Simulation summary

NaFe<sub>4</sub>Sb<sub>12</sub> (sodium iron antimonide) (#10) by r2SCAN+DMFT at 600 K with a fixed double counting, paramagnetic → E<sub>g</sub> (DMFT, paramagnetic) 0.0 eV, largest DMFT instantaneous on-site magnetic moment (z component) 1.94 μ_B, largest persistent on-site moment along one axis in the paramagnetic DMFT solution 1.03 μ_B [experimental value: NaFe4Sb12 (Im-3): band gap = 0 eV (a metal, no gap)]
Ta2NiS5 (Cmcm), holes by HSE06 with spin–orbit coupling → Seebeck coefficient at 300 K and a carrier concentration of 1e+18 cm⁻³ 519 μV/K, Seebeck coefficient at 300 K and a carrier concentration of 1e+19 cm⁻³ 323 μV/K, Seebeck coefficient at 300 K and a carrier concentration of 1e+20 cm⁻³ 141 μV/K
BaGa(BO3)F2 (P63/m), O on F's site, in the growth that favours it most by r2SCAN with HSE06 band edges → defect formation energy ΔH<sub>D</sub>,q (q = +2, E<sub>F</sub> = E<sub>V</sub>) -0.25 eV, defect formation energy ΔH<sub>D</sub>,q (q = +1, E<sub>F</sub> = E<sub>V</sub>) 0.14 eV, defect formation energy ΔH<sub>D</sub>,q (q = 0, E<sub>F</sub> = E<sub>V</sub>) 1.77 eV, defect formation energy ΔH<sub>D</sub>,q (q = -1, E<sub>F</sub> = E<sub>V</sub>) 4.46 eV
Ni2Fe3V(PO4)6 (R3) by r2SCAN+U → P 3p orbital occupancy per atom 1.0, occupied P 3p band centre relative to the VBM -5.24 eV, O 2p orbital occupancy per atom 5.1, occupied O 2p band centre relative to the VBM -3.07 eV
Ge<sub>6</sub>S<sub>5</sub>Se (#12) by GGA-PBEsol → lowest zone-center optical phonon frequency (negative if imaginary) -91.12 cm⁻¹
CaTcRuGe<sub>2</sub> (calcium technetium ruthenium germanide) (#119) by r²SCAN → density 6.99 g/cm3, formation energy with respect to competing phases 56 meV per atom, energy of cohesion 4.90 eV per atom, N(E<sub>F</sub>) 0.52 per eV per atom
K<sub>3</sub>NbBr<sub>2</sub>Cl<sub>6</sub> (#12) by r2SCAN+rVV10 → m<sub>e</sub>* 3.70 m_e
Ir-Pd-Sn compound IrPdSn<sub>4</sub> (#123) by r²SCAN → perceptual lightness L* 79, CIELAB a* (+ red, − green) -1, b* (CIELAB color) 1, metric chroma C*<sub>ab</sub> 1